Simulation summary

crystal  symmetry  method  volume [Å³ per atom]  expt.
Pd₃Al₂  I4/mmm  r2SCAN  14.3  -
Tl₃BSe₃  P6₃/m  HSE06  47.0  Tl3BSe3 (P21/m): volume 27.18 Å³/atom (diffraction)